DFT results

TlCu3S2 (space group P-3m1), element: Tl by r2SCAN, harmonic, at constant volume => C$_v$ (r2SCAN, harmonic, T = 298 K) 138.6 J/(mol K)
Al$_3$GaP$_4$ (space group P-43m) by PET-OMAD-S (machine-learned potential) => orientation-averaged linear thermal expansion coefficient α$_L$(300 K) 3.307 ×10⁻⁶ K⁻¹, macroscopic Grüneisen parameter at room temperature 0.474, constant-pressure heat capacity at room temperature 168.40 J/(mol K), S_298.15 183.12 J/(mol K)
KW$_2$O$_6$ (space group Fm-3m) by r2SCAN, quasi-harmonic to first order, at constant pressure, with the electrons' part, if any => heat capacity at constant pressure at room temperature (r2SCAN) 172.8 J/(mol K)
LuCuSi (space group P-6m2), at: A by r2SCAN, harmonic => upper-to-lower edge frequency ratio of the lowest phonon band gap (r2SCAN, 1 if no gap) 1.55, DFT-r2SCAN zero point energy 33.2 meV/atom, DFT (r2SCAN) vibrational entropy at T = 298 K 101.1 J/(mol K), C$_v$ (r2SCAN, harmonic, T = 298 K) 69.3 J/(mol K), lowest phonon at A (negative if imaginary) by r2SCAN 54 cm⁻¹
rock-salt CaS (space group Fm-3m), at 1 GPa by PET-OMAD-S (machine-learned potential) => orientation-averaged linear thermal expansion coefficient α$_L$(300 K) 12.40 ×10⁻⁶ K⁻¹, macroscopic Grüneisen parameter at room temperature 1.342, constant-pressure heat capacity at room temperature 46.64 J/(mol K), S_298.15 55.70 J/(mol K); vs measured: CaS (B1, Fm-3m) at ambient pressure: standard entropy = 56.5 J/(mol K) (298 K); CaS (Fm-3m) at ambient pressure: linear thermal expansion coefficient = 13.4 10⁻⁶/K (295 to 723.15 K, high-temperature X-ray powder diffraction), heat capacity = 47.4 J/(mol K) (single crystal, 298 K)
Ti$_4$Fe$_3$Re (space group Im-3m) by PET-OMAD-S (machine-learned potential) => orientation-averaged linear thermal expansion coefficient α$_L$(300 K) 8.262 ×10⁻⁶ K⁻¹, macroscopic Grüneisen parameter at room temperature 1.664, constant-pressure heat capacity at room temperature 183.44 J/(mol K), S_298.15 210.16 J/(mol K)
MgCuAs (space group P4/nmm) by r2SCAN, harmonic => DFT (r2SCAN) vibrational entropy at T = 298 K 106.2 J/(mol K), min. cell-doubling phonon freq. (r2SCAN, imaginary as negative) 48 1/cm, ω$_{max}$(Γ) (r2SCAN, no LO-TO splitting) 258 1/cm, average phonon frequency ⟨ω⟩ calculated with r2SCAN 155 1/cm, DFT-r2SCAN zero point energy 28.9 meV/atom, r2SCAN most negative phonon frequency (0 if no imaginary modes) 0 1/cm
NbTaMo$_2$ (space group Cmmm) by PBEsol => lowest Γ-point phonon frequency excluding acoustic modes (imaginary reported as negative) 92.54 1/cm, orientation-averaged linear thermal expansion coefficient α$_L$(300 K) 5.681 ×10⁻⁶ K⁻¹, macroscopic Grüneisen parameter at room temperature 1.670, constant-pressure heat capacity at room temperature 96.12 J/(mol K), S_298.15 123.36 J/(mol K)
CdZnS2 (space group P-4m2) by PET-OMAD-S (machine-learned potential) => lowest Γ-point phonon frequency excluding acoustic modes (imaginary reported as negative) 69.82 1/cm, orientation-averaged linear thermal expansion coefficient α$_L$(300 K) 5.009 ×10⁻⁶ K⁻¹, macroscopic Grüneisen parameter at room temperature 0.581, constant-pressure heat capacity at room temperature 91.72 J/(mol K), S_298.15 131.56 J/(mol K)
trigonal Y$_2$O$_2$S by PBEsol => S_298.15 108.75 J/(mol K)
ScAuO$_2$ (space group P6$_3$/mmc) by PBEsol => S_298.15 100.40 J/(mol K)
Sm$_3$Mg$_2$N$_5$S$_2$ (space group P4/nmm) by r2SCAN+rVV10, harmonic => upper-to-lower edge frequency ratio of the lowest phonon band gap (r2SCAN, 1 if no gap) 4.39, DFT-r2SCAN zero point energy 54.0 meV/atom, DFT (r2SCAN) vibrational entropy at T = 298 K 323 J/(mol K)